HSE06 predicts that Mg2SrBa3Te2O12 (R3m, no. 160) has a computed band gap of 4.05 eV.

HSE06 gives InSeO3Cl (P21/m, no. 11) a computed band gap of 4.12 eV.

PBEsol predicts that AlIn4P4As (I-4m2, no. 119) has a computed band gap of 0.70 eV.

HSE06 predicts that BF3 (Pm-3m, no. 221) has a computed band gap of 7.96 eV.

HSE12 gives AuPt2 (P-3m1, no. 164) a computed band gap of 0.00 eV.

HSE06 predicts that tetragonal KN3 (I4/mcm, no. 140) has a computed band gap of 5.53 eV.

r²SCAN gives ZnFe3B2 (C2/m, no. 12) a computed band gap of 0.00 eV.

r²SCAN gives MnPd2Zn (P4/mmm) a computed band gap of 0.00 eV.

GW (G0W0 from r²SCAN) gives hexagonal perovskite Nb4Ba5O15 a computed band gap of 4.50 eV. Experiment gives it a band gap of 3.85 eV (layered perovskite).

HSE06 predicts that TaGa2PO8 (Cmmm, no. 65) (under 6 GPa pressure) has a computed band gap of 3.15 eV.

HSE06 predicts that MgC20N2F28 (P-1, no. 2) has a computed band gap of 5.06 eV.

r²SCAN gives KPt6AgB2 (P6/mmm) a computed band gap of 0.00 eV.

PBEsol gives CoSc2As (Amm2, no. 38) ((010)-plane biaxial strain: +2.4%, cell clamped out of plane) a computed band gap of 0.00 eV.

r²SCAN gives AlZnMgCa (F-43m, no. 216) a computed band gap of 0.00 eV.

HSE06 gives NpBiAgS4 (Imma, no. 74) a computed band gap of 1.62 eV.

HSE06 gives GeBr2 (P-3m1, no. 164) a computed band gap of 2.98 eV.

HSEsol predicts that Cs6Ta5SbSi6S30 (P1) has a computed band gap of 1.59 eV.

r²SCAN predicts that Au3Pt2La (Imm2, no. 44) has a computed band gap of 0.00 eV.

r²SCAN+D3(BJ) gives VP2 (C2/m, no. 12) (uniaxially strained by +1.6% along [001]) a computed band gap of 0.00 eV.

PBEsol gives Al5Nb (Cm, no. 8) a computed band gap of 0.00 eV.

HSE06 gives KSnAs (P63mc) a computed band gap of 0.92 eV. As measured, it has a band gap of 0.65 eV (powder, diffuse reflectance).

HSE06 gives Tl3Sc2VSe6 (C2/m) a computed band gap of 0.39 eV.

HSE06 gives Ca2NaKF2Br4 (Amm2, no. 38) a computed band gap of 5.76 eV.

r²SCAN+rVV10 gives BaSc2Ta2N5 (R-3m) a computed band gap of 0.00 eV.